compound  symmetry  system  theory  remark  result  observed
SrNiZn  C2/m, #12  -  DFT-r2SCAN  -  bare plasma frequency ωpl 4.01 eV; rms Fermi velocity ⟨v_F²⟩^(1/2) 4.75 ×10⁵ m/s; ρ0λ product 15.4 ×10⁻¹⁶ Ω m²; ħω_p,min 2.85 eV; max. plasma freq. 4.70 eV; ρλ product along the best axis 12.0 ×10⁻¹⁶ Ω m²  -
orthorhombic Zn₂SnO₄(001) [spinel (100)] deposited on orthorhombic SrN₆(001)  -  -  r2SCAN+rVV10  -  minimum distance across the interface d_min 2.03 Å  -
cassiterite (tin dioxide)  -  interstitial Si (Siᵢ)  r2SCAN with HSE06 band edges  further charges may be stable  (4+/3+) level relative to the valence band maximum 2.60 eV; (4+/3+) level's depth below the conduction band minimum 0.24 eV; (3+/+) level relative to the valence band maximum 2.78 eV; (3+/+) level's depth below the conduction band minimum 0.06 eV; (+/0) level's depth below the conduction band minimum 0.02 eV  -
TlOsOCl₄  C2/m, #12  -  r2SCAN+rVV10 shifted to the HSE06 gap  -  theoretical E_onset − Eg 0.06 eV; limiting efficiency of a 0.5-micrometre-thick solar cell based on the direct absorption spectrum 30.1 %  -
Cs₂B₁₂I₁₂  R3̄, #148  -  r2SCAN+rVV10  -  average electron effective mass 1.20 m_0  -
RbBePuSe₃  P2₁/m, #11  -  r2SCAN+rVV10  -  magnitude of the Pu spin magnetic moment with spin-orbit coupling 4.64 Bohr magnetons; total spin magnetization with SOC 4.86 μB per formula unit  -
CuAuSeS₃  P2₁/m, #11  -  DFT-r2SCAN  without LO-TO splitting  highest Γ-point phonon frequency 442 cm^-1  -
CaPtPdGa₂  P4/nmm, #129  -  DFT (LDA)  doubtful: it includes the strain energy of another functional's geometry  formation energy per atom -0.84 eV/atom  -
YAuAl₃  I4mm, #107  -  DFT-r2SCAN  -  critical temperature for superconductivity with Coulomb parameter μ* = 0.10 0.00 K; critical temperature for superconductivity with Coulomb parameter μ* = 0.16 0.00 K  -
ordered Zr₂Ga₀.₅Al₀.₅  P4/mcc, #124  -  DFT-r2SCAN  -  orbital-resolved DOS at EF for Zr 4d (eV⁻¹ per Zr atom) 0.98; orbital-resolved DOS at EF for Ga 4s (eV⁻¹ per Ga atom) 0.021; orbital-resolved DOS at EF for Ga 4p (eV⁻¹ per Ga atom) 0.32; orbital-resolved DOS at EF for Al 3p (eV⁻¹ per Al atom) 0.39  -
CaSn(BO3)2  R-3  -  DFT-r2SCAN  -  cell volume per atom 11.0 Å^3/atom  volume 10.96 Å³/atom (diffraction)
Tb5Au2Bi  I4/mcm  -  DFT-r2SCAN  -  electron population outside the atomic regions per formula unit 0.10  -